DFT results

Crystal  Space group  Case  Theory  Remark  Maximum zone-center phonon frequency (no LO-TO splitting) [cm⁻¹]  observed
K₂LiSb  Cmcm  -  r2SCAN  without LO-TO splitting  457  -
TaW₅  Cmmm  -  HSE06  without LO-TO splitting  228  -
LaNi₂Si  Pmmn  -  PBEsol  without LO-TO splitting  389  -
delafossite copper(I) aluminate  R3̄m  +1.6% axial strain along [112̄0] at fixed cross-section  r2SCAN  without LO-TO splitting  763  unstrained CuAlO2 (delafossite, R-3m): highest zone-centre phonon 767 cm⁻¹ (powder, Raman spectroscopy)
MnFe₂Co₂  Fmm2  -  MEAM (force field)  without LO-TO splitting  296  -
Nb6NiAu  Pm-3  -  PBEsol  without LO-TO splitting  261  -
InAl6N7  R3m  -  r2SCAN  without LO-TO splitting  886  -
KNaAu₂S₂  Amm2  -  HSE06  without LO-TO splitting  340  -
Ag₂Al₂Se₃Te  C2  -  r2SCAN  without LO-TO splitting  353  -
YLu₂F₃Br₆  C2/m  uniaxial [001] strain of +0.5%  rVV10  without LO-TO splitting  508  -
InCdSb  R3m  -  PET-OMAD-S (machine-learned potential)  without LO-TO splitting  129  -
AgNi₂Co₃  P4/mmm  -  EAM (force field)  doubtful: it relaxed to a cell whose proportions differ from the given one's by over 8%; without LO-TO splitting  298  -
InAl₂As₃  Imm2  (001) plane strained biaxially by -3.6%  PBEsol  without LO-TO splitting  371  -
Zr₂NiGe  P2₁/m  -  PBEsol  without LO-TO splitting  249  -
PdAgO₂  Pmmm  (001)-plane biaxial strain: +2%, cell clamped out of plane  HSE06  without LO-TO splitting  543  -
K₂Li₄LaAcAs₄  C2/m  -  PBEsol  without LO-TO splitting  388  -